Crystal  Symmetry  System  Functional  Remark  Result  observed
CrSi2-type Sn2Hf  -  -  r²SCAN  -  vibrational entropy S_vib at T = 50 K 16.2 J/(mol K); vibrational entropy S_vib at T = 100 K 49.2 J/(mol K); vibrational entropy S_vib at T = 200 K 94.8 J/(mol K); vibrational entropy S_vib at T = 298 K 123.3 J/(mol K); vibrational entropy S_vib at T = 600 K 174.9 J/(mol K); vibrational entropy S_vib at T = 1000 K 213.0 J/(mol K)  -
HgSn3SbAs  P21/m  -  r²SCAN+rVV10, harmonic  -  r²SCAN maximum phonon frequency ω_max 150 1/cm; r²SCAN-calculated S_vib at 298 K 298.2 J/(mol K); largest imaginary phonon frequency (r2SCAN, given as negative, 0 if none) 0 1/cm; RMS displacement of Sn along one axis at 0 K (r2SCAN) 0.0461 angstrom; centroid of the Sn-projected phonon DOS calculated with r2SCAN 83 1/cm; r²SCAN average force constant of tin 56 N/m  -
Cu2CeGe2  I4/mmm, #139  -  r²SCAN  -  convex hull distance ΔE_hull 0.0 meV atom⁻¹; atomization energy per atom 4.47 eV/atom; electronic density of states at the Fermi level N(EF) 0.31 per eV per atom; Sommerfeld parameter γ from the bare DOS at EF 3.70 mJ/(mol K²); density 7.80 g cm⁻³  Sommerfeld coefficient 100 mJ/(mol K²) (in the antiferromagnetic state, towards 0 K)
Al2CuTi  P4/mmm, #123  -  PET-OMAD-S (machine-learned potential)  -  lowest optical phonon frequency at Γ (imaginary shown as negative) 150.8 1/cm; direction-averaged CLTE at 300 K 13.88 ppm/°C; Grüneisen γ(300 K) 1.834; heat capacity at constant pressure (300 K) 91.88 J/(mol K); 298.15 K entropy 106.44 J/(mol K)  -
Pt3Fe  I4/mmm, #139  -  r²SCAN  -  convex hull distance ΔE_hull 47 meV atom⁻¹; atomization energy per atom 5.68 eV/atom; electronic density of states at the Fermi level N(EF) 0.78 per eV per atom; Sommerfeld parameter γ from the bare DOS at EF 7.36 mJ/(mol K²); density 18.09 g cm⁻³; formation enthalpy with spin-orbit coupling -0.237 eV/atom  Pt3Fe (Pm-3m): formation enthalpy -82.6 kJ/mol; Pt3Fe (isoferroplatinum, Pm-3m): density 18.41 g/cm³ (calculated from X-ray cell)
MoB3  R-3m, #166  -  PBEsol+DMFT  -  electronic specific heat coefficient Cel/T 1.164 mJ/(mol K²)  -
In2Ni3Te2  C2/m, #12  -  PBEsol+DMFT  -  electronic specific heat coefficient Cel/T 7.840 mJ/(mol K²)  -
Al5Ni3La2  Ibam, #72  -  r²SCAN  -  convex hull distance ΔE_hull 102 meV atom⁻¹; atomization energy per atom 4.51 eV/atom; electronic density of states at the Fermi level N(EF) 0.38 per eV per atom; Sommerfeld parameter γ from the bare DOS at EF 9.1 mJ/(mol K²); density 5.39 g cm⁻³  -
HgCs2OH  P21/m, #11  -  r²SCAN+rVV10  -  convex hull distance ΔE_hull 84 meV atom⁻¹; atomization energy per atom 2.39 eV/atom; electronic density of states at the Fermi level N(EF) 0.47 per eV per atom; Sommerfeld parameter γ from the bare DOS at EF 5.50 mJ/(mol K²); density 5.00 g cm⁻³; formation enthalpy with spin-orbit coupling -0.898 eV/atom  -
non-crystalline Si12Te88 (at.%)  -  -  r²SCAN+rVV10  a learned potential made the glass  vibrational entropy at 300 K 5.83 k_B per atom; zero-point energy 21.1 meV atom⁻¹  -
AlCoRuZr  F-43m, #216  -  PBEsol+DMFT  -  electronic specific heat coefficient Cel/T 1.360 mJ/(mol K²)  -
Rh9Y4Ge5  R-3m, #166  -  r²SCAN  -  convex hull distance ΔE_hull 13 meV atom⁻¹; atomization energy per atom 5.62 eV/atom; electronic density of states at the Fermi level N(EF) 0.47 per eV per atom; Sommerfeld parameter γ from the bare DOS at EF 20.0 mJ/(mol K²); density 8.93 g cm⁻³  -
GaSb-I  -  at 3 GPa  PET-OMAD-S (machine-learned potential)  -  direction-averaged CLTE at 300 K 3.146 ppm/°C; Grüneisen γ(300 K) 0.404; heat capacity at constant pressure (300 K) 47.40 J/(mol K); 298.15 K entropy 77.40 J/(mol K)  GaSb (F-43m) at ambient pressure: Grüneisen parameter 0.75 (high-temperature value, thermal expansion), heat capacity 48.5 J/(mol K) (298.15 K), standard entropy 18.18 cal/(mol K) (298.15 K); GaSb (zincblende, F-43m) at ambient pressure: linear thermal expansion coefficient 6.9 10⁻⁶/K (300 K)
AlBe3CuO5  P63mc, #186  -  r²SCAN, quasi-harmonic to first order, at constant pressure, with the electrons' part, if any  -  r2SCAN-calculated heat capacity Cp at 300 K 151 J/(mol K)  -
MoMnN2  Pbcm, #57  -  r²SCAN  -  constant-volume heat capacity at 50 K 7.6 J/(mol K); constant-volume heat capacity at 100 K 26.4 J/(mol K); constant-volume heat capacity at 200 K 56.8 J/(mol K); constant-volume heat capacity at 298 K 74.4 J/(mol K); constant-volume heat capacity at 600 K 92.0 J/(mol K); constant-volume heat capacity at 1000 K 96.8 J/(mol K)  -
YNiC  P42/mmc  -  r²SCAN  -  convex hull distance ΔE_hull 0.0 meV atom⁻¹; atomization energy per atom 5.94 eV/atom; electronic density of states at the Fermi level N(EF) 0.36 per eV per atom; Sommerfeld parameter γ from the bare DOS at EF 2.52 mJ/(mol K²); density 5.85 g cm⁻³  -
V2Hf3C3N2  I4/mmm, #139  -  PBEsol+DMFT  -  electronic specific heat coefficient Cel/T 14.79 mJ/(mol K²)  -
Sr-åkermanite (Sr2MgSi2O7)  P-421m  -  r²SCAN, quasi-harmonic to first order, at constant pressure, with the electrons' part, if any  -  r2SCAN-calculated heat capacity Cp at 300 K 212 J/(mol K)  -
In4Mg7Ca3  C2/m, #12  -  r²SCAN  -  convex hull distance ΔE_hull 10 meV atom⁻¹; atomization energy per atom 2.28 eV/atom; electronic density of states at the Fermi level N(EF) 0.42 per eV per atom; Sommerfeld parameter γ from the bare DOS at EF 13.7 mJ/(mol K²); density 3.42 g cm⁻³  -
TiCu  P21/m  on the lattice of TiPt  PBEsol+DMFT  -  electronic specific heat coefficient Cel/T 10.376 mJ/(mol K²)  unstrained Cu0.5Ti0.5 (alloy, amorphous): Sommerfeld coefficient 4.24 mJ/(mol K²) (melt-spun ribbon, pulse calorimetry)
Mg3RhAl3Si2  P-62m  (10-10) surface, 11.6 Å film  PBEsol+DMFT  -  electronic specific heat coefficient Cel/T 8.604 mJ/(mol K²)  -
YRhSn3  I4mm  -  r²SCAN  -  convex hull distance ΔE_hull 171 meV atom⁻¹; atomization energy per atom 4.35 eV/atom; electronic density of states at the Fermi level N(EF) 0.31 per eV per atom; Sommerfeld parameter γ from the bare DOS at EF 3.65 mJ/(mol K²); density 7.48 g cm⁻³; formation enthalpy with spin-orbit coupling -0.482 eV/atom  -
Al7Ta  Fm-3m, #225  -  r²SCAN  -  convex hull distance ΔE_hull 124 meV atom⁻¹; atomization energy per atom 4.20 eV/atom; electronic density of states at the Fermi level N(EF) 0.52 per eV per atom; Sommerfeld parameter γ from the bare DOS at EF 9.84 mJ/(mol K²); density 4.80 g cm⁻³; formation enthalpy with spin-orbit coupling -0.059 eV/atom  -
GaZn7  Fm-3m, #225  -  r²SCAN  -  convex hull distance ΔE_hull 49 meV atom⁻¹; atomization energy per atom 1.59 eV/atom; electronic density of states at the Fermi level N(EF) 0.31 per eV per atom; Sommerfeld parameter γ from the bare DOS at EF 5.84 mJ/(mol K²); density 7.44 g cm⁻³  -